r2SCANh run on B2 YCu finished: unit-cell edge length a = 3.468 Å [observed: a = 3.476 Å (CsCl type, 298 K)]
HSE06 run on CuFeBr2I2 [P1], +2% biaxial strain in the (010) plane finished: unit-cell edge length a = 6.436 Å, unit cell dimension b = 6.325 Å, lattice constant c = 7.091 Å, density = 3.879 g/cm³, average nearest-neighbor distance ⟨d_NN⟩ = 2.453 Å, minimum first-shell coordination distance d_min of Br = 2.364 Å
HSE06 run on LuBiO3 [R3c] finished: unit-cell edge length a = 5.993 Å, lattice constant c = 15.15 Å
r2SCAN+rVV10 run on rhombohedral BN, at p = 6 GPa finished: unit-cell edge length a = 2.488 Å, lattice constant c = 8.885 Å, density = 2.595 g/cm³, average nearest-neighbor distance ⟨d_NN⟩ = 1.437 Å, minimum first-shell coordination distance d_min of B = 1.437 Å, longest B bond length in the first coordination shell = 1.437 Å [observed: BN (rhombohedral, R3m) at ambient pressure: a = 2.504, c = 10.01 Å (hexagonal axes), density 2.25 g/cm³]
LAK run on hexagonal TaB2 finished: unit-cell edge length a = 3.096 Å, lattice constant c = 3.350 Å [observed: a = 3.067 Å (polycrystal, X-ray diffraction)]
r2SCAN run on Zr2Rh3Si [R-3m] finished: unit-cell edge length a = 5.324 Å, lattice constant c = 11.65 Å, density = 9.049 g/cm³, average nearest-neighbor distance ⟨d_NN⟩ = 2.602 Å
HSE06 run on MgC2 [P42/mnm], Be_Mg center, doped with 25% beryllium (remark: doubtful: the cell's symmetry or starting geometry may have kept it from a lower structure) finished: unit-cell edge length a = 3.814 Å, lattice constant c = 4.923 Å, average distance from the impurity site to the 2 nearest atoms = 1.966 Å, relative change in mean atomic volume = -6.437 %
PBEsol run on MnCu2Zn [P4/mmm], -1% equibiaxial strain in (001) finished: unit-cell edge length a = 2.624 Å, lattice constant c = 7.017 Å, density = 8.505 g/cm³, average nearest-neighbor distance ⟨d_NN⟩ = 2.553 Å, minimum first-shell coordination distance d_min of Mn = 2.553 Å, longest Mn bond length in the first coordination shell = 2.624 Å